Simulation summary

With r²SCAN, we obtain for MnPd5Si (No. 123) an average volume per atom of 15.0 Å³/atom.
Calculations on Pd3AuS4 (No. 47) with r²SCAN yield an average volume per atom of 19.6 Å³/atom.
With GGA-PBEsol, we obtain for Co7Sn (Fm-3m) an average volume per atom of 11.4 Å³/atom.
Calculations on Sr2FeRuO6 (No. 12) with r2SCAN+U yield an average volume per atom of 12.1 Å³/atom.
Calculations on In5As4Sb (R3m) (+0.75% uniaxial strain along [11-20]) with HSE06 yield an average volume per atom of 29.9 Å³/atom.
Calculations on C8H9ClN2O3 (No. 2) with r2SCAN+D4 yield an average volume per atom of 10.2 Å³/atom.
Calculations on La8Bi3As3 (No. 5) with r2SCAN+rVV10 yield an average volume per atom of 30.8 Å³/atom.
Calculations on Ho3Ga2 (No. 140) with r²SCAN yield an average volume per atom of 24.4 Å³/atom.
With r²SCAN, we obtain for a randomly mixed alloy of Au3In0.75Sc0.25 (No. 59) an average volume per atom of 18.3 Å³/atom.
With r²SCAN, we obtain for LaV6Sn6 (P6/mmm) an average volume per atom of 20.0 Å³/atom.
Calculations on Zn3GaN3 (No. 160) with r²SCAN yield an average volume per atom of 11.6 Å³/atom.
With AM05, we obtain for Pb2VO2(SeO3)2Cl (No. 4) an average volume per atom of 16.2 Å³/atom. In the lab, it shows a volume of 15.75 Å³/atom (293 K, diffraction).
With r2SCAN+rVV10, we obtain for HgSnS (No. 156) an average volume per atom of 28.8 Å³/atom.
Calculations on W(N3)6 (No. 147) with HSE06+D3 yield an average volume per atom of 15.1 Å³/atom.
With r2SCAN+U, we obtain for Cs2Pu3O8(SeO3)2 (P-1) an average volume per atom of 19.3 Å³/atom.
With r²SCAN, we obtain for ZrMnAu4 (No. 123) an average volume per atom of 17.9 Å³/atom.
Calculations on γ′-Pt3Al with r²SCAN yield an average volume per atom of 14.7 Å³/atom.
Calculations on Cs2NaTaTe4 (No. 121) with GGA-PBEsol yield an average volume per atom of 39.8 Å³/atom.
Calculations on ScIn2F5 (No. 15) with r²SCAN yield an average volume per atom of 18.2 Å³/atom.
Calculations on Mo2C (No. 164) with HSE06 yield an average volume per atom of 12.2 Å³/atom.
Calculations on HfH2Se (R3m) with r²SCAN yield an average volume per atom of 12.0 Å³/atom.
Calculations on Cd2PbSiPAs3 (No. 1) with r²SCAN yield an average volume per atom of 26.1 Å³/atom.
With PET-OMAD-S (machine-learned potential), we obtain for Mg2CuScS4 (No. 25) an average volume per atom of 21.5 Å³/atom.
Calculations on SrNiPdSn2 (No. 129) with r²SCAN yield an average volume per atom of 22.2 Å³/atom.
Calculations on Na2ScH5 (P4/mmm) with HSE06 yield an average volume per atom of 16.1 Å³/atom.
Calculations on Ti2Co5SiB2 (No. 127) with r²SCAN yield an average volume per atom of 10.2 Å³/atom.
With r²SCAN, we obtain for YZrCu3 (Cmcm) an average volume per atom of 17.8 Å³/atom.
Calculations on Hf10AgSb5 (No. 97) with r²SCAN yield an average volume per atom of 21.2 Å³/atom.
Calculations on HfNbZn2 (Fm-3m) with GGA-PBEsol yield an average volume per atom of 16.4 Å³/atom.
Calculations on Cu2HgPbSe4 (No. 121) with PET-OMat-S (machine-learned potential) yield an average volume per atom of 26.3 Å³/atom.
With r²SCAN, we obtain for ordered PdSe0.5S0.5 (No. 115) an average volume per atom of 20.3 Å³/atom.
With r²SCAN, we obtain for Y2HfO5 (No. 63) an average volume per atom of 15.5 Å³/atom.